DFT results

Formula  Symmetry  System  Theory  Remark  Cell volume per atom [Å^3/atom]  experimental value
HgCd3Se4  R3m  -  HSE  -  29  -
SnTaO4  Pnna, orthorhombic  -  r²SCAN+rVV10  -  13  -
AcZr5Ga3  Pbcm, orthorhombic  -  r²SCAN  -  23  -
Y3Mg2  R-3c  -  r²SCAN  -  29  -
MnRhGa  Pnma, orthorhombic  -  GGA-PBEsol  not the ground state  13  -
NaMg(SO4)F·2H2O  P21/m, monoclinic  -  HSE  -  10  volume = 9.78 Å³/atom (diffraction)
Sc2GaN3  Immm, orthorhombic  -  PET-OMAD-S (machine-learned potential)  -  11  -
La3SbO3  C2/m  -  HSE  -  22  volume = 22.02 Å³/atom (293 K, diffraction)
Cu6Ge  R-3, rhombohedral  -  r²SCAN  -  12  -
CsKBeH4  Cmcm, orthorhombic  -  r²SCAN  -  19  -
Ni2Cu2Al  I4/mmm  +1% biaxial strain in the (001) plane  r²SCAN+rVV10  -  11  -
C10H8N6  P21/c, monoclinic  -  r²SCAN+rVV10  -  10  volume = 10.30 Å³/atom (288 K, diffraction)
CdSn2Se2Te  P3m1, trigonal  -1.5% biaxial strain parallel to (0001)  HISS+SOC  -  28  -
Ba2Sb  Fm-3m  -  LDA  -  43  -
Be2Sn2PAs3  C2  -  r²SCAN  -  22  -
BiInTe3  P21/m, monoclinic  -  GGA-PBEsol  -  34  -
C15H11F2NO  P-1, triclinic  -  r²SCAN+rVV10  -  9  -
FeNiPt4Ga2  P4/mmm  -  r²SCAN  -  14  -
V2CH  P-3m1, trigonal  -  r²SCAN  -  8  -
TiAs2  Pnnm  -  r²SCAN  -  17  -
pyrite-type RuSe2  -  -  r²SCAN  -  18  volume = 17.41 Å³/atom (diffraction)
TiGeO4  P2/c  -  r²SCAN  -  10  -
AuAgPd2In2  P3m1, trigonal  -  GGA-PBEsol  -  17  -
VW2Se2S4  P3m1  -  r²SCAN+rVV10  -  19  -